Formula  Space group  Case  Theory  Result  measured
KHg(CN)2Cl·H2O  Pnma, No. 62  -  r²SCAN+rVV10  electrons per atom (filled shells, Cl 3p) 5.7; band centre from the valence band top (filled shells, Cl 3p) -1.34 eV  -
C20H12ClO2PS  P-1, No. 2  -  r²SCAN+rVV10  volume 10.8 Å³ per atom  -
Ca2AgNi2V2O8(AsO4)  I41/acd  -  r²SCAN+U  bulk modulus 117 GPa  -
SnPd14Rh  Amm2, No. 38  -  DFT-r2SCAN  states at the Fermi level 1.19 per eV per atom  -
Zr3Rh2PdZnIn2  Amm2  -  DFT-r2SCAN  reflectance (450 nm) 52 %; reflectance (550 nm) 56 %; reflectance (633 nm) 53 %; reflectance (650 nm) 54 %  -
FeNaF3  Pnma, No. 62  -  r²SCAN+U  largest atomic moment 3.44 μB; magnetisation 0.00 T; lead of parallel spins over the best other order -26 meV per magnetic atom  ordered moment = 4.242 μB (for Fe, powder neutron diffraction)
BiIn2Ni3  P6/mmm, No. 191  P6/mmm configuration, 33% heteroatomic pairs  OFR2  computed band gap 0.00 eV  -
GaTeSe2  P1, No. 1  -  r²SCAN+rVV10  energy of formation -0.35 eV per atom  -
MnP-type PdSi  Pnma, No. 62  -  DFT-r2SCAN  resistivity at 300 K 15.0 μΩ cm  resistivity = 20 μΩ cm
Pb2RbCs3Ge2  C2, No. 5  -  Boltzmann equation in r²SCAN+rVV10  share of the lattice thermal conductivity that is tunnelling between modes at 300 K by the Boltzmann equation in r2SCAN 45.34 %; ratio of the best direction's lattice thermal conductivity to the worst's at 300 K by the Boltzmann equation in r2SCAN 1.16; lattice thermal conductivity in its worst direction at 300 K by the Boltzmann equation in r2SCAN 0.19 W/(m K); mean width of the phonons, as a share of their frequency, at 300 K by the Boltzmann equation in r2SCAN 7.39 %; mean lattice thermal conductivity in r2SCAN with dispersion forces at 300 K 0.20 W/(m K)  -
Sb2SeTe2  P2_1/m, No. 11  two-dimensional crystal, layer count 2  r²SCAN+D3(BJ)  cleavage energy 0.30 J/m²  -
CdTl3Li3Cl8  R-3m, No. 166  -  DFT-HSE06  computed least direct gap 3.56 eV; computed band gap with spin-orbit coupling 2.79 eV; computed least direct gap with spin-orbit coupling 3.39 eV  -